Calculated properties

With r2SCAN+DMFT at 600 K with a fixed double counting, paramagnetic, we obtain for La6MnTe2 in P-62m, hexagonal (double counting: fixed, bands: r2scan, kelvin: 600) a paramagnet's gap by DMFT of 0.0 eV, a lasting local moment by DMFT of 3.01 μB and an instantaneous local moment by DMFT of 3.34 μB.
Calculations on an AuAl2/AlGaN2(0001) Schottky contact with r2SCAN with HSE06 band edges (remark: this method failed its lab check) yield an electron barrier of 0.97 eV and a hole barrier of 3.22 eV.
With r²SCAN, we obtain for BaPdAuSn2 in P4/nmm an electrons per atom (filled shells, Sn 5s) of 1.6, a band centre from the Fermi level (filled shells, Sn 5s) of -7.27 eV, an electrons per atom (filled shells, Sn 5p) of 3.0 and a band centre from the Fermi level (filled shells, Sn 5p) of -2.57 eV.
Calculations on Mn4InC2As in P-6m2, hexagonal with r²SCAN yield a shear modulus of 86.9 GPa, a Young's modulus of 216 GPa, a Poisson ratio of 0.24, a density of 7.42 g/cm³, a hydrostatic bulk modulus of 140 GPa and a universal anisotropy index of 0.00.
Calculations on Fe3Co4 in R-3m, rhombohedral with r²SCAN yield a colour CIELAB (L*) of 76, a colour CIELAB (a*) of -1, a colour CIELAB (b*) of 0.00 and a colour CIELAB (C*) of 1.
With r2SCAN+rVV10, we obtain for C16H26Cu2N4O12 in P-1, triclinic a nearest neighbours (H–O) of 0.97 Å, a nearest neighbours (H–C) of 1.08 Å, a nearest neighbours (C–O) of 1.26 Å, a nearest neighbours (N–C) of 1.32 Å, a nearest neighbours (C–C) of 1.38 Å and a nearest neighbours (Cu–O) of 1.97 Å.
With r²SCAN, we obtain for Y3Zn8 in Immm, orthorhombic a volume of 19.0 Å³/atom.
Calculations on CaInGa6 in Pmm2, orthorhombic with r²SCAN yield a unscreened plasma energy of free electrons of 5.59 eV, a least unscreened plasma energy over polarisations of 4.13 eV, a lowest plasmon of 12.92 eV, a plasmonic quality −ε1/ε2 at 633 nm of 0.65, a sunlight absorbed by an opaque piece of 24 % and a daylight through a 10 nm film of 12 %.
With r²SCAN, we obtain for Ce6Ru2Hg in C2/m, monoclinic an electrons per atom (filled shells, Hg 5d) of 9.8 and a band centre from the Fermi level (filled shells, Hg 5d) of -7.54 eV.
With r2SCAN+rVV10, we obtain for CuScSb2S5 in Cmc21, orthorhombic an electron mass within layers of 0.39 m_e, an electron density of states mass of 0.45 m_e, an effective density of conduction states at 300 K of 7.5e+18 per cm³, a distance to the next conduction band of 0.15 eV, a hole mass of 1.1 m_e and a hole mass within layers of 0.72 m_e.
Calculations on a Li vacancy (VLi) in LiB13C2 in Imma, orthorhombic (in the growth environment that most promotes this defect) with r2SCAN with HSE06 band edges yield a formation energy with Fermi level at valence band top (charge 0) of 1.10 eV and a formation energy with Fermi level at valence band top (charge -1) of 1.26 eV.
Calculations on Hf2VB2 in P4/mbm, tetragonal with r²SCAN yield a largest spin moment within a sphere of 1.88 μB and a best other order less best altermagnet of -83 meV per magnetic atom.
With r²SCAN, we obtain for Ba3Ag4Al2 in C2/m, monoclinic a width of hyperbolic range of 0.00 eV and a mean interband ε2 from 800 to 2500 nm of 36.
Calculations on Hf3NiPt2Zn3 in P-62m with r²SCAN yield a reflectance (450 nm) of 53 %, a reflectance (550 nm) of 58 %, a reflectance (633 nm) of 56 % and a reflectance (650 nm) of 56 %.
With r²SCAN, we obtain for YPd5Ga7 in Imm2, orthorhombic a mean Bader basin volume (Y) of 15.7 Å³, a mean Bader basin volume (Pd) of 18.1 Å³ and a mean Bader basin volume (Ga) of 15.1 Å³.
Calculations on SrCaZnF6 in P-31c, trigonal (T/K = 300) with r²SCAN yield a frequency below which heat is carried (50%) of 44 cm-1 and a frequency below which heat is carried (90%) of 147 cm-1.
Calculations on Ti2Mn2Ru in R-3m, rhombohedral with r2SCAN+rVV10 (remark: doubtful) yield a volume of 14.6 Å³/atom.
With LDA, we obtain for Sn2GeSi in P3m1, trigonal ((11-20) plane strained biaxially by +1.5%) a computed band gap of 0.00 eV.
With AM05, we obtain for BaAl2O4 in Ama2 (+1% biaxial strain in the (001) plane) an energy relative to the unstrained cell of 1.676 meV/atom and a mean in-plane stress, positive in tension of 1.766 GPa.
Calculations on IrO2 in P42/mnm (-1% uniaxial strain along [100]) with PBEsol yield a resistivity at 300 K of 7.9 μΩ cm. As measured, unstrained IrO2 (P42/mnm) has a resistivity of 30 μΩ cm (295 K).
With r2SCAN+DMFT at 600 K with a fixed double counting, paramagnetic, we obtain for Y12Co6Te in Im-3 a paramagnet's gap by DMFT of 0.0 eV, a mass enhancement by DMFT of 1.15, an electronic heat capacity coefficient γ by DMFT, per formula unit of 36.0 mJ/(mol K²), a largest instantaneous local moment along one axis by DMFT of 1.38 μB and a paramagnet's largest lasting local moment along one axis by DMFT of 0.11 μB.
Calculations on VAsO4 in Pnna with r²SCAN yield an electrons per atom (filled shells, V 3d) of 2.9, a band centre from the valence band top (filled shells, V 3d) of -3.98 eV, an electrons per atom (filled shells, As 4s) of 1.5, a band centre from the valence band top (filled shells, As 4s) of -7.34 eV, an electrons per atom (filled shells, As 4p) of 1.6 and a band centre from the valence band top (filled shells, As 4p) of -4.26 eV.
With r²SCAN, we obtain for Y2HfN2 in Immm, orthorhombic a magnetic moment of 0.00 μB/atom.
Calculations on Fe2CoPd3 in Cmmm, orthorhombic with r²SCAN yield a formation energy of -0.09 eV/atom.